Computed values

Formula & Symmetry & System & Functional & Remark & Result & experiment \\
\hline
orthorhombic sodium zinc rhodium fluoride Na$_2$ZnRhF$_7$ & Imma, no. 74 & - & r2SCAN & - & energy offset between the first and second valence bands 0.00 eV & - \\
monoclinic potassium lanthanum cerium sulfide K$_3$La$_2$CeS$_6$ & C2/m, no. 12 & - & r²SCAN+rVV10 & - & K 3p PDOS per atom integrated over occupied states 6.0; occupied K 3p band center relative to the valence band maximum -14.40 eV; La 5d PDOS per atom integrated over occupied states 1.7; La 4f PDOS per atom integrated over occupied states 0.2; occupied La 4f band center relative to the valence band maximum -2.50 eV; Ce 5d PDOS per atom integrated over occupied states 1.7 & - \\
hexagonal MoSe$_2$(0001) with a cubic AgCl(100) overlayer & - & - & r²SCAN+rVV10 & - & work of separation (WoS) 0.457 J/m²; minimum distance across the interface d$_{min}$ 3.17 angstrom; potential step due to the interface dipole 0.542 eV & - \\
Sn2Bi2Te2S3 & Cm & - & N12 & doubtful: the cell and its end members may not have kept one structure & formation energy referenced to the Cm phases of Sn$_2$Bi$_2$Te$_5$ and Sn$_2$Bi$_2$S$_5$ 33.16 meV/atom & - \\
tetragonal strontium gold aluminum germanide Sr$_2$Au$_4$Al$_3$Ge & P$\bar{4}$m2, no. 115 & - & r2SCAN & - & Sr 4d projected DOS at the Fermi level (states/eV per Sr atom) 0.44; Au 5d projected DOS at the Fermi level (states/eV per Au atom) 0.087; Al 3p projected DOS at the Fermi level (states/eV per Al atom) 0.49; Ge 4s projected DOS at the Fermi level (states/eV per Ge atom) 0.051; Ge 4p projected DOS at the Fermi level (states/eV per Ge atom) 0.27 & - \\
cubic nickel disilicide & Fm$\bar{3}$m, no. 225 & [110], [001] shear strain component = +2.25% & optB88-vdW & - & lowest zone-center optical phonon frequency (negative if imaginary) 275.7 cm^-1 & - \\
monoclinic C$_2$H$_5$ClN$_4$ & P2$_1$/c, no. 14 & - & r²SCAN+rVV10 & - & cell volume per atom 10.6 A^3/atom & volume 11.48 Å³/atom (293 K, diffraction) \\
monoclinic manganese niobium selenide Mn$_2$NbSe$_6$ & C2/m, no. 12 & - & r²SCAN+rVV10 & - & Mn-projected mean phonon frequency 199 cm^-1; Nb-projected mean phonon frequency 114 cm^-1; Se-projected mean phonon frequency 140 cm^-1 & - \\
orthorhombic BrCd$_2$Cl$_3$ & Pmm2, no. 25 & - & r²SCAN+D3(BJ) & - & lowest zone-center optical phonon frequency (negative if imaginary) 42.46 cm^-1 & - \\
hexagonal lithium phosphide & - & Er$_{\mathrm{Li}}$, site multiplicity 2, Wyckoff letter b, coordinates 0, 0, 0.25 & HSE06 & further charges may be stable; 4f levels left out & trap level E$_t$ − E$_v$ (2+/1+) 1.16 eV; trap depth E$_c$ − E$_t$ (2+/1+) 0.14 eV; trap level E$_t$ − E$_v$ (1+/0) 1.27 eV; trap depth E$_c$ − E$_t$ (1+/0) 0.04 eV & - \\
monoclinic cesium iron vanadium selenide CsFeVSe$_3$ & P2$_1$/m, no. 11 & - & r2SCAN & - & volume magnetization μ$_{0M}$ 0.15 T; degree of spin polarisation at the Fermi energy -77 % & - \\
cubic calcium polonide & Fm$\bar{3}$m, no. 225 & positive charge carriers (holes) & r²SCAN + SOC & The undoped crystal's own electrons and holes change the coefficient by 10 μV/K or more up to 10¹⁸ per cm³ at 900 K, and the second set's often at heavier doping and lower temperature too. Those values hang on the gap, and on giving electrons and holes the same relaxation time. r2SCAN usually makes a gap too narrow. HSE06 gives these bands a gap of 1.21 eV & 600 K Seebeck coefficient when doped to 1e+18 carriers per cubic centimeter 493 uV/K; 600 K Seebeck coefficient when doped to 1e+19 carriers per cubic centimeter 298 uV/K; 600 K Seebeck coefficient when doped to 1e+20 carriers per cubic centimeter 126 uV/K & - \\
PbCdOCl2 & P21/c & - & r2SCAN & - & per-axis rms displacement of Pb atoms from equilibrium at 0 K 0.039 angstrom; per-axis rms displacement of Cd atoms from equilibrium at 0 K 0.044 angstrom; per-axis rms displacement of O atoms from equilibrium at 0 K 0.059 angstrom; per-axis rms displacement of Cl atoms from equilibrium at 0 K 0.065 angstrom & - \\
orthorhombic magnesium sulfate & Cmcm, no. 63 & V$_{\mathrm{Mg}}^{0}$, Mg-rich limit & r2SCAN & - & E$_{form}$ 10.24 eV & - \\
orthorhombic francium platinum antimonide Fr$_2$PtSb$_2$ & Cmcm, no. 63 & - & r²SCAN+rVV10 & - & V$_{zz}$(Sb) 22.4 ×10²¹ V/m²; (V$_{xx}$ − V$_{yy}$)/V$_{zz}$ at the Sb site 0.26; magnitude of the Sb quadrupole coupling constant 295 MHz; highest NQR transition frequency for Sb 87.3 MHz & - \\
InGaAs$_2$(001) contacted by AuGa$_2$ & - & - & r2SCAN & - & interface energy per unit area 0.49 J/m² & - \\